With r2SCAN, we obtain for Lu2Zr2O7 [C2/m] a calculated direct band gap of 4.82 eV.
Calculations on c-hafnia with HSE06 yield a calculated direct band gap of 5.41 eV. Experimentally, HfO2 (monoclinic, P21/c) has a smallest direct gap of 5.61 eV (powder, 300 K, diffuse reflectance).
With HSE06, we obtain for Br₂EuH₆N₂ [#12] a calculated direct band gap of 2.79 eV.
With HSE06, we obtain for Magnéli phase trivanadium pentoxide [#13] a calculated direct band gap of 1.80 eV. Experiment gives it an optical gap of 0.62 eV (298 K).
With HSE06, we obtain for Ca₂Ga₂GeO₇ [#4] a calculated direct band gap of 5.09 eV.
Calculations on C₁₉H₁₈N₂O [#9] with HSE06 yield a calculated direct band gap of 2.75 eV and a calculated band gap including spin-orbit coupling of 2.75 eV.
Calculations on CuF₈Ni₂Sr [#65] with HSE06 yield a calculated direct band gap of 4.54 eV.
With HSE06, we obtain for BeSiN2 [R-3m] a calculated direct band gap of 6.46 eV.